DFT results

formula, symmetry, system, method, remark, result, experimental value
GaAl3N4, P-4m2, +1% uniaxial strain along [001], PBEsol, -, lowest zone-centre optic mode frequency (negative when imaginary) 181.1 cm^-1, -
Bi2O3, P-3m1, -, r²SCAN+rVV10, -, average volume per atom 15.1 Å³ per atom, Bi2O3 (P-421c): volume 16.88 Å³/atom (diffraction)
Li5BO4, Cmcm, -, the RPA on the volume (on PBEsol's orbitals), -, RPA atomic volume 8.03 Å³ per atom, -
rhombohedral lead zirconate, R3m, -, PBEsol, -, average volume per atom 14.5 Å³ per atom, "PbZrO3 (Pbam): volume 14.27 Å³/atom (100 K, diffraction)"
rhombohedral NaZn4As3, R-3m, -, r2SCAN, -, average volume per atom 20.2 Å³ per atom, "volume 20.61 Å³/atom (200 K, diffraction)"
AlH3, R-3c, +2% biaxial strain in the (10-10) plane, PBE0, -, theoretical E_gap 4.11 eV, "unstrained AlH3 (R-3c): optical gap 3.72 eV (powder, UV-vis diffuse reflectance absorption edge)"
cubic perovskite CsHgF3, Pm-3m, at 10 GPa, PBEsol, doubtful, reciprocal of the direction-averaged inverse hole effective mass 0.745 m₀, -
tetragonal HfTiCN, P4/mmm, constrained to the HfZrCN lattice, PBE, -, electronic density of states near the Fermi level (within about 0.2 eV) 0.336 states/eV per atom; mean Fermi speed 6.040 10⁵ m/s, -
SbI3, P63/mmc, -, HSE06+D3, -, average volume per atom 44.1 Å³ per atom, SbI3 (R-3): volume 42.20 Å³/atom (diffraction)
IrSbTe, P213, -, r2SCAN, -, ρ_calc 10.94 g/cm3; decomposition energy ΔEd (compound minus competing phases) -91 meV/atom; cohesion energy 4.46 eV/atom, "density 11.2 g/cm³ (pyrite type, 298 K, ordered, X-ray density)"
lone Sn in HfO2 at Δμ(O) = −1 eV, -, -, HSE06, Fermi level 2 eV below the conduction edge, defect formation energy 0.587 eV, -
rhombohedral Ca2Pt3O8, R-3m, -, r²SCAN+rVV10, -, ρ_calc 7.75 g/cm3; decomposition energy ΔEd (compound minus competing phases) 7 meV/atom; cohesion energy 5.08 eV/atom, -